Measured properties

By experiment, one obtains for LuMn6Ge6 (P6/mmm, Z = 1, diffraction) a volume of the conventional unit cell of 191.7 Å³.